Calculations on SrBiCuS3 (space group Cmcm) with DFT-r2SCAN yield a static dielectric constant ε0 of 44.0.
Calculations on Os(10-10)/WSSe monolayer (Se side down) with r²SCAN+rVV10 yield an unrelaxed work of separation W_sep of 1.459 J/m2, a height of the monolayer above the substrate surface of 2.422 angstrom, a contact work function of 5.137 eV and a vacuum level shift on adding the 2D layer of -0.160 eV.
Calculations on Sc4Pt2Zn5 (space group P2/m) with DFT-r2SCAN yield a hyperbolic window width of 0.00 eV and a mean interband ε″ (800–2500 nm) of 48.
With r²SCAN+U, we obtain for orthorhombic RaVOF4 (space group Fdd2, no. 43) a fully spin-polarised energy range at the top of the valence band of 2.60 eV and an opposite-spin conduction band edge above the CBM of 0.76 eV.
With DFT-r2SCAN, we obtain for Ti4Mn3Cu (space group Pmmm) a volume-normalised absorption cross-section of a small spherical particle in water over 400–700 nm of 15 μm²/μm³ and a volume-normalised absorption cross-section of a small spherical particle in water over 700–1350 nm of 6.8 μm²/μm³.
With DFT-r2SCAN, we obtain for hcp lutetium a C11 of 99.7 GPa, a C12 of 33.7 GPa, a C13 of 17.0 GPa, a C33 of 103 GPa and a C44 of 36.3 GPa. Experiment gives it a C11 of 86.23 GPa (single crystal, ultrasonic), a C12 of 32 GPa (single crystal), a C13 of 28 GPa (single crystal), a C33 of 80.86 GPa (hcp, single crystal, 300 K, adiabatic) and a C44 of 26.8 GPa (295 K, measured values compiled by Hearmon).
Calculations on Tl2AgBiBr6 (space group P21/c) with r²SCAN+rVV10 yield an electric field gradient Vzz at Tl of -3.74 ×10²¹ V/m², an asymmetry parameter of the electric field gradient at Tl of 0.09, an electric field gradient Vzz at Ag of 1.63 ×10²¹ V/m², an asymmetry parameter of the electric field gradient at Ag of 0.52, an electric field gradient Vzz at Bi of 1.96 ×10²¹ V/m² and an asymmetry parameter of the electric field gradient at Bi of 0.51.
With DFT-r2SCAN, we obtain for CoCuSb2 (space group P-3m1) a Cu NQCC (absolute value) of 26.0 MHz, a frequency of the uppermost Cu NQR line of 13.0 MHz, an electric field gradient Vzz at Sb of 10.9 ×10²¹ V/m², an asymmetry parameter of the electric field gradient at Sb of 0.00, a Sb NQCC (absolute value) of 143 MHz and a frequency of the uppermost Sb NQR line of 42.9 MHz.
With r²SCAN+rVV10 shifted to the HSE06 gap, we obtain for Ca4BiSbS (space group I4mm) a n(0) of 2.96, an electronic part of the relative permittivity (εel) of 8.79, a refractive index at 589 nm of 3.87, a long-wavelength birefringence of 0.172, an optical anisotropy Δn (589 nm) of 0.536 and a direct optical absorption onset E_onset at 1 μm⁻¹ of 1.74 eV.
Calculations on tetragonal Zr4MnPd3 (space group P4/mmm, no. 123) with DFT-r2SCAN yield a C11 of 154 GPa, a C12 of 103 GPa, a C13 of 113 GPa, a C33 of 149 GPa, a C44 of 40.3 GPa and a C66 of 38.3 GPa.
With DFT-HSE06, we obtain for Cr_i migration in cubic Sc2O3 (scandium oxide) (space group Ia-3, no. 206) (bixbyite, 3+ charge state, unpaired electrons: 3) (remark: r2SCAN's barrier changed by -0.40 eV from the smaller supercell to the larger, so it may not be converged in the cell's size) a migration barrier for 3D percolation of 2.15 eV.
Calculations on the Ni3C(10-14)/Si(110) interface with r²SCAN+rVV10 with HSE06 band edges (remark: this method failed a lab check: a barrier's change between two metals on one substrate) yield a ΦBn of 0.641 eV and a ΦBp of 0.475 eV.
Calculations on BaPd3Pt2 (space group P6/mmm) with DFT-r2SCAN yield a density of states at the Fermi level with spin-orbit coupling of 0.83 per eV per atom.
With DFT-r2SCAN, we obtain for monoclinic Zr4V2Zn3C3 (space group C2/c, no. 15) an average Bader volume of Zr of 14.0 Å3, an average Bader volume of V of 10.3 Å3, an average Bader volume of Zn of 20.7 Å3 and an average Bader volume of C of 13.2 Å3.
With r²SCAN+rVV10, we obtain for P42/mnm SnO2(101) on P42/mnm TiO2(100) an interfacial work of separation of 2.75 J/m2, a shortest distance across the interface of 1.99 angstrom and an interface dipole of 0.00533 eV.
Calculations on orthorhombic Ta2NiH3 (space group Pna2_1, no. 33) with DFT-r2SCAN yield a density ρ of 13.34 g cm⁻³, an E_hull (compound itself excluded from the hull) of 21 meV atom⁻¹, a cohesive energy (E_coh) of 4.79 eV atom⁻¹ and an electronic DOS g(EF) of 0.39 per eV per atom.